DFT results

Q: What does r2SCAN+rVV10 give for Sr2SBr2 (P-3m1)?
A: The calculated offset of the lowest direct gap above the band gap Eg in a free-standing single layer is 0.35 eV, the monolayer ionization potential is 7.49 eV, the vacuum potential step across an isolated monolayer is 0.00 eV, the calculated band gap increase from bulk to freestanding monolayer is 0.26 eV and the isolated-layer net areal moment density m/A is 0 μB per nm².

Q: What does r2SCAN+U give for Na3TiV2O6 (C2/m)?
A: The mean atomic volume is 11 A^3/atom.

Q: What does DFT-r2SCAN give for Ca2RhIrZn (Imm2)?
A: The size of the spin moment per rhodium atom with spin-orbit interaction included is 0.11 μB, the size of the spin moment per iridium atom with spin-orbit interaction included is 0.09 μB and the total spin moment (SOC included) is 0.19 μB per formula unit.

Task: estimate the DFT-r2SCAN result for Sc4CoAl3 (P4/mmm).
Answer: NN Sc–Co separation 2.76 Å and NN Sc–Al separation 2.92 Å

Q: What does a learned potential give for amorphous Si0.8La0.2O1.9?
A: The density is 3.035 g/cc, the number density (ρN) is 65.717 atoms/nm³ and the mean cationic coordination number is 4.521.

Q: What does r2SCAN+U give for γ-cobalt orthosilicate?
A: The ΔE_hull is 25 meV per atom and the density is 5.15 g/cc.
When it is measured, the density is 5.17 g/cm³ (spinel).

Q: What does MS2 give for PrLuSe3 (Cmcm) (remark: 4f levels left out)?
A: The calculated band-gap energy is 0.6 eV.
As measured, PrLuSe3 (Cmcm) has a band gap of 1.56 eV (powder, diffuse reflectance).

Q: What does r2SCAN+rVV10 with HSE06 band edges give for a vacancy on the Li sublattice (V_Li) in Li2In2SiSe6 (Cc) (site 4a at 0 0.1 0, in the growth that favours it most) (remark: further charges may be stable)?
A: The formation energy ΔEf with the Fermi level at the center of the bandgap is 0.32 eV.